Compound	Space group	experiment	Method	Result
BaRuSbO6	P312	-	r²SCAN	heat capacity at constant volume (50 K) 34.2 J/(mol K); heat capacity at constant volume (100 K) 73.8 J/(mol K); heat capacity at constant volume (200 K) 134.1 J/(mol K); heat capacity at constant volume (298 K) 170.1 J/(mol K); heat capacity at constant volume (600 K) 207.9 J/(mol K); heat capacity at constant volume (1000 K) 217.8 J/(mol K)
magnesium telluride (MgTe)	P6422	-	a learned potential, harmonic, at constant volume, without any electrons' part, on a structure that the potential relaxed and DFT didn't	MLIP harmonic C_V(298 K) 47.0 J/(mol K)
Sr4Cu6F19	I23	-	r2SCAN+U	E above hull 40 meV per atom; Fermi-level density of states 0.27 per eV per atom; unrenormalised electronic heat capacity coefficient 18.6 mJ/(mol K²); crystal density 4.91 g/cc
AlNiRhZn	F-43m	-	r²SCAN	E above hull 66 meV per atom; cohesive energy per atom 4.43 eV atom⁻¹; Fermi-level density of states 0.45 per eV per atom; unrenormalised electronic heat capacity coefficient 4.24 mJ/(mol K²); crystal density 8.42 g/cc
zirconium disulfide (ZrS2)	Fd-3m	ZrS2 (P-3m1): linear thermal expansion coefficient = 11.7 10⁻⁶/K (300 to 1273 K), heat capacity = 68.8 J/(mol K) (298 K), standard entropy = 18.7 cal/(mol K) (298 K)	PET-OMAD-S (machine-learned potential)	lowest optical-branch frequency at the BZ center (negative for an imaginary mode) 57.29 1/cm; mean linear thermal expansivity at 300 K 7.783 ppm/K; Grüneisen γ(300 K) 0.582; constant-pressure heat capacity at 300 K 68.19 J/(mol K); S_298.15 86.85 J/(mol K)
Hf2V3Pt	R-3m	-	PBEsol+DMFT	electronic specific heat coefficient 14.082 mJ/(mol K²)
hexagonal FeGe	P6/mmm	FeGe (P213): Sommerfeld coefficient = 10.6 mJ/(mol K²) (at low temperatures, from the heat capacity, on single crystals)	PBEsol+DMFT	electronic specific heat coefficient 40.20 mJ/(mol K²)
CaCo4Ga2Y2	C2/m	-	r²SCAN	E above hull 82 meV per atom; cohesive energy per atom 4.16 eV atom⁻¹; Fermi-level density of states 0.33 per eV per atom; unrenormalised electronic heat capacity coefficient 7.11 mJ/(mol K²); crystal density 5.91 g/cc
Fe10O11	P-1	-	r2SCAN+U	entropy of lattice vibrations at 50 K 17 J/(mol K); entropy of lattice vibrations at 100 K 92 J/(mol K); entropy of lattice vibrations at 200 K 279 J/(mol K); entropy of lattice vibrations at 298 K 437 J/(mol K); entropy of lattice vibrations at 600 K 766 J/(mol K); entropy of lattice vibrations at 1000 K 1027 J/(mol K)
H6NiRb3	Fm-3m	-	PBEsol+DMFT	electronic specific heat coefficient 8.70 mJ/(mol K²)
RuW8	I4/mmm	-	r²SCAN	E above hull 102 meV per atom; cohesive energy per atom 7.69 eV atom⁻¹; Fermi-level density of states 0.69 per eV per atom; unrenormalised electronic heat capacity coefficient 14.67 mJ/(mol K²); crystal density 18.46 g/cc; energy of formation including the spin-orbit interaction 0.100 eV atom⁻¹
CuGe4O12Tb2	P-1	-	r²SCAN	heat capacity at constant volume (50 K) 63 J/(mol K); heat capacity at constant volume (100 K) 158 J/(mol K); heat capacity at constant volume (200 K) 281 J/(mol K); heat capacity at constant volume (298 K) 350 J/(mol K); heat capacity at constant volume (600 K) 431 J/(mol K); heat capacity at constant volume (1000 K) 458 J/(mol K)